DFT (r2SCAN) gives monoclinic SrMg2Ga2N4 (Cm) a formation energy relative to the convex hull of 0.0 meV/atom, a cohesive energy of 4.17 eV/atom and a crystallographic density Dx of 4.77 g cm⁻³. As measured, SrMg2Ga2N4 (tetragonal, I4/m) has a density of 4.77 g/cm³ (173 K, calculated from X-ray cell).

B3PW91 gives zinc blende magnesium telluride (at 3 GPa) a theoretical E_gap of 3.90 eV. In experiments on MgTe (F-43m) at ambient pressure, the band gap is 3.5 eV (quoted in the Experimental column of Table 1).

hybrid DFT (HSE06) predicts that monoclinic Na3GeSe3 (P21/c) has a theoretical E_gap of 2.91 eV.

PBEsol+DMFT predicts that monoclinic RuWMoO8 (Cm) (-1.5% biaxial strain in the (100) plane) has a maximum PM-phase persistent d-shell moment of 0.298 Bohr magnetons, a largest equal-time local magnetic moment of any d shell of 1.585 Bohr magnetons and a quasiparticle mass enhancement of 1.217.

r²SCAN+rVV10 predicts that triclinic C14H8Mn2N12W (P-1) has a dE_g/dP of -170 meV/GPa, a theoretical V(dE_g/dV) of 3.37 eV, a theoretical logarithmic volume derivative of the minimum direct bandgap of 3.66 eV, a d ln μ/d ln V of the magnetic moment μ of -0.01 and a bulk modulus B of 19.8 GPa.

DFT (r2SCAN) gives laurionite (lead chloride hydroxide) a shear elastic modulus of 11.3 GPa, a Young modulus of 30.4 GPa, a Poisson's ratio (μ) of 0.35, a crystallographic density Dx of 6.12 g cm⁻³, a bulk modulus B of 33.2 GPa and an elastic anisotropy (universal index) of 0.73. Experiment gives Pb(OH)Cl (Pnma) a density of 6.241 g/cm³ (laurionite, single crystal, 288 K, synthetic, specific gravity).

DFT (r2SCAN) predicts that orthorhombic LaCo2PN (Cmcm) has a σ_abs/V for a small spherical nanoparticle in water at λ = 400–700 nm of 19 μm²/μm³ and a σ_abs/V for a small spherical nanoparticle in water at λ = 700–1350 nm of 6.9 μm²/μm³.

DFT (r2SCAN) gives rhombohedral FeIr2Cu (R-3m) a density of states at the Fermi energy including spin-orbit interaction of 0.79 per eV per atom and a cohesive energy per atom with spin-orbit coupling (SOC) of 5.36 eV/atom.

r²SCAN+rVV10 shifted to the HSE06 gap gives V2Se9 (C2/c) a RI (long-wavelength limit) of 3.01, a high-frequency dielectric constant of 9.06, an index of refraction n for 589 nm light of 3.67, an optical birefringence (λ → ∞) of 0.535, a birefringence at a wavelength of 589 nm of 1.238 and a direct absorption onset at α = 1 μm⁻¹ of 1.81 eV.

DFT (r2SCAN) gives L10 NiCu an orientationally averaged coefficient of linear thermal expansion αL at 300 K from fully quasiharmonic r²SCAN calculations of 14.0 ×10⁻⁶ K⁻¹, a proportion of the positive part of the thermal expansion coefficient α at 300 K cancelled by phonons with Grüneisen parameter γ < 0, from the r2SCAN functional of 0.00 % and a CTE-mismatch stress per kelvin on a Si substrate (r2SCAN CTE) of 2.96 MPa/K.

r²SCAN with HSE06 band edges gives the amorphous SiO2–SbW interface (remark: a learned potential made the glass; doubtful) a p-SBH of 4.834 eV.

DFT (r2SCAN) gives tetragonal BaCu4Ga2 (I4/mcm) an average Bader volume of Ba of 24.7 Å^3, an average Bader volume of Cu of 14.8 Å^3 and an average Bader volume of Ga of 17.8 Å^3.